Simulation summary

According to r2SCAN, harmonic, at constant volume, Al1 Ca1 Mg1 N4 P1 (P3_1) has a constant-volume heat capacity at 298 K (r2SCAN, harmonic approximation) of 128.0 J/(mol K).
According to r2SCAN, harmonic, at constant volume, Dy1 O4 Ta1 (P-1) has a constant-volume heat capacity at 298 K (r2SCAN, harmonic approximation) of 114.6 J/(mol K).
At the r2SCAN, harmonic, at constant volume level, SiO2 (I-42d) (element: O) shows a constant-volume heat capacity at 298 K (r2SCAN, harmonic approximation) of 44.1 J/(mol K). Experiment gives SiO2 (cristobalite) a heat capacity of 10.56 cal/(mol K) (300 K).
At the r2SCAN, harmonic, at constant volume level, Ba7 Mg1 O48 Ta16 (Cm) shows a constant-volume heat capacity at 298 K (r2SCAN, harmonic approximation) of 1361 J/(mol K).
According to r2SCAN, harmonic, at constant volume, Li1 Pd1 (P-6m2) has a constant-volume heat capacity at 298 K (r2SCAN, harmonic approximation) of 44.0 J/(mol K).
At the r2SCAN+rVV10, harmonic, at constant volume level, PtCr2O8 (C2/m) shows a constant-volume heat capacity at 298 K (r2SCAN, harmonic approximation) of 190 J/(mol K).
According to r2SCAN, harmonic, at constant volume, Al1 Mn3 V2 (P-3m1) has a constant-volume heat capacity at 298 K (r2SCAN, harmonic approximation) of 135.0 J/(mol K).
At the r2SCAN, harmonic, at constant volume level, C12 Hf19 Te5 (P-62m) shows a constant-volume heat capacity at 298 K (r2SCAN, harmonic approximation) of 745 J/(mol K).
According to r2SCAN, harmonic, at constant volume, B7AsO12 (P21/c) has a constant-volume heat capacity at 298 K (r2SCAN, harmonic approximation) of 260 J/(mol K).
According to r2SCAN+rVV10, harmonic, at constant volume, orthorhombic MoF6 has a constant-volume heat capacity at 298 K (r2SCAN, harmonic approximation) of 137.2 J/(mol K).
At the r2SCAN, harmonic, at constant volume level, Al3 Ga4 Th2 (Cmce) (element: Al) shows a constant-volume heat capacity at 298 K (r2SCAN, harmonic approximation) of 211.5 J/(mol K).
At the r2SCAN+rVV10, harmonic, at constant volume level, ordered In0.875Al0.125As (F-43m) shows a constant-volume heat capacity at 298 K (r2SCAN, harmonic approximation) of 47.0 J/(mol K).
According to r2SCAN, harmonic, at constant volume, CaZrAs2 (R-3m) has a constant-volume heat capacity at 298 K (r2SCAN, harmonic approximation) of 94.4 J/(mol K).
According to r2SCAN, harmonic, at constant volume, Mg16Ge7Si8CN32 (Cm) has a constant-volume heat capacity at 298 K (r2SCAN, harmonic approximation) of 1011 J/(mol K).
According to r2SCAN, harmonic, at constant volume, S2 Sc3 Se1 (P-3m1) has a constant-volume heat capacity at 298 K (r2SCAN, harmonic approximation) of 136.8 J/(mol K).
At the r2SCAN, harmonic, at constant volume level, Co1 Hf2 V3 (R-3m) shows a constant-volume heat capacity at 298 K (r2SCAN, harmonic approximation) of 139.2 J/(mol K).
At the r2SCAN, harmonic, at constant volume level, Ti5Si4 (P41212) shows a constant-volume heat capacity at 298 K (r2SCAN, harmonic approximation) of 190.8 J/(mol K).
According to r2SCAN, harmonic, at constant volume, C1 P1 Ta2 (P6_3/mmc) has a constant-volume heat capacity at 298 K (r2SCAN, harmonic approximation) of 80.8 J/(mol K).
According to r2SCAN, harmonic, at constant volume, In3 Sn1 Te4 Zr4 (P-42m) has a constant-volume heat capacity at 298 K (r2SCAN, harmonic approximation) of 289 J/(mol K).
At the r2SCAN, harmonic, at constant volume level, N3 Ti4 Zn1 (P6_3/mmc) shows a constant-volume heat capacity at 298 K (r2SCAN, harmonic approximation) of 152.8 J/(mol K).
At the r2SCAN, harmonic, at constant volume level, Hf1 O12 V4 (P2_1) shows a constant-volume heat capacity at 298 K (r2SCAN, harmonic approximation) of 306 J/(mol K).
At the r2SCAN, harmonic, at constant volume level, Ag3 Ba2 Na1 Te9 Y3 (Cmcm) shows a constant-volume heat capacity at 298 K (r2SCAN, harmonic approximation) of 441 J/(mol K).
According to r2SCAN, harmonic, at constant volume, Au (P-3c1) has a constant-volume heat capacity at 298 K (r2SCAN, harmonic approximation) of 24.6 J/(mol K). As measured, Au (Fm-3m) has a heat capacity of 25.5 J/(mol K) (298 K).
According to r2SCAN+rVV10, harmonic, at constant volume, CaSO4 (I-42m) has a constant-volume heat capacity at 298 K (r2SCAN, harmonic approximation) of 97.8 J/(mol K). In experiments on CaSO4 (Cmcm), the heat capacity is 99.72 J/(mol K) (298.15 K, evaluated compilation).
At the r2SCAN, harmonic, at constant volume level, Y2VO4(AsO4) (I-4m2) shows a constant-volume heat capacity at 298 K (r2SCAN, harmonic approximation) of 220 J/(mol K).
According to r2SCAN, harmonic, at constant volume, Ga2GeTe (I-42d) has a constant-volume heat capacity at 298 K (r2SCAN, harmonic approximation) of 94.4 J/(mol K).
According to r2SCAN, harmonic, at constant volume, Al2 Mg1 S4 (I-4) has a constant-volume heat capacity at 298 K (r2SCAN, harmonic approximation) of 147.0 J/(mol K).
At the r2SCAN, harmonic, at constant volume level, delafossite LaCuO2 (R-3m) shows a constant-volume heat capacity at 298 K (r2SCAN, harmonic approximation) of 84.0 J/(mol K).
According to r2SCAN, harmonic, at constant volume, C4 Nb1 Zr3 (R-3m) has a constant-volume heat capacity at 298 K (r2SCAN, harmonic approximation) of 149.6 J/(mol K).
According to r2SCAN, harmonic, at constant volume, Ag3 O4 Sb1 (P4_1) (element: Ag) has a constant-volume heat capacity at 298 K (r2SCAN, harmonic approximation) of 166.4 J/(mol K).
According to r2SCAN, harmonic, at constant volume, BaGe2 (P4332) has a constant-volume heat capacity at 298 K (r2SCAN, harmonic approximation) of 72.3 J/(mol K).
At the r2SCAN, harmonic, at constant volume level, Hf3SiC (Cmcm) (element: C) shows a constant-volume heat capacity at 298 K (r2SCAN, harmonic approximation) of 107.5 J/(mol K).